{"formula": "CeCoIn5 (tetragonal, P4/mmm, 7 atoms per cell)", "source": "experimental", "cell volume V [Å³]": 159.6}
{"formula": "C12H8Cl2HgN6 (P-1, Z = 1, 298 K, diffraction)", "source": "experimental", "cell volume V [Å³]": 356.4}
{"formula": "KFe3(SO4)2(OH)6 (jarosite, R-3m, hexagonal axes, 78 atoms per cell, synthesized at 95 C, then heated to 200 C)", "source": "experimental", "cell volume V [Å³]": 794.5}
{"formula": "CrC6O6 (Pnma, 52 atoms per cell, 11 K, diffraction)", "source": "experimental", "cell volume V [Å³]": 773.5}
{"formula": "NbSi2 (CrSi2 type, P6422, Z = 3)", "source": "experimental", "cell volume V [Å³]": 131.4}
{"formula": "Cs2HgO2 (I4/mmm, Z = 2, diffraction)", "source": "experimental", "cell volume V [Å³]": 274.6}
{"formula": "CsCl (CsCl type, Pm-3m, 2 atoms per cell)", "source": "experimental", "cell volume V [Å³]": 69.83}
{"formula": "HgCr2S4 (spinel, Fd-3m, 56 atoms per cell, 298 K)", "source": "experimental", "cell volume V [Å³]": 1084}
{"formula": "ZnCr2S4 (kalininite, spinel, Fd-3m, Z = 8, natural mineral with minor Cu, V and Sb)", "source": "experimental", "cell volume V [Å³]": 999.1}
{"formula": "NdNi9In2 (YNi9In2 type, P4/mbm, 24 atoms per cell)", "source": "experimental", "cell volume V [Å³]": 330.9}
{"formula": "Y2Rh3Ge (R-3m, hexagonal axes, 18 atoms per cell, X-ray diffraction)", "source": "experimental", "cell volume V [Å³]": 315.5}
{"formula": "CuH8C5NClO2F2 (Pnma, Z = 4, 200 K, diffraction)", "source": "experimental", "cell volume V [Å³]": 857.2}
{"formula": "SbAsO3 (P21/c, 20 atoms per cell, diffraction)", "source": "experimental", "cell volume V [Å³]": 326.6}
{"formula": "LiC6O5N2H5 (P21/m, Z = 2, 293 K, diffraction)", "source": "experimental", "cell volume V [Å³]": 366.4}
{"formula": "PbF2 (Fm-3m, 12 atoms per cell)", "source": "experimental", "cell volume V [Å³]": 209.6}
{"formula": "TiC (NaCl type, Fm-3m, 8 atoms per cell)", "source": "experimental", "cell volume V [Å³]": 80.54}
{"formula": "Rb3CO3F (R-3c, hexagonal axes, 48 atoms per cell)", "source": "experimental", "cell volume V [Å³]": 908.3}
{"formula": "H8PtC6N4Cl4 (C2/c, Z = 4, 120 K, diffraction)", "source": "experimental", "cell volume V [Å³]": 1186}
{"formula": "Sn (β (white tin), body-centred tetragonal, I41/amd, 4 atoms per cell)", "source": "experimental", "cell volume V [Å³]": 108.2}
{"formula": "Cu2H4C5SBrN (Pc, 28 atoms per cell, 298 K, diffraction)", "source": "experimental", "cell volume V [Å³]": 367}
{"formula": "Na2Al2Si3H4O12 (Fdd2, 184 atoms per cell, 100 K, diffraction)", "source": "experimental", "cell volume V [Å³]": 2241}
{"formula": "Ba2MgWO6 (Fm-3m, Z = 4)", "source": "experimental", "cell volume V [Å³]": 531.1}
{"formula": "XeF2 (tetragonal, I4/mmm, Z = 2, single crystal, X-ray and neutron diffraction)", "source": "experimental", "cell volume V [Å³]": 130.1}
{"formula": "Sb (A7, R-3m, hexagonal axes, 6 atoms per cell, 78 K)", "source": "experimental", "cell volume V [Å³]": 180}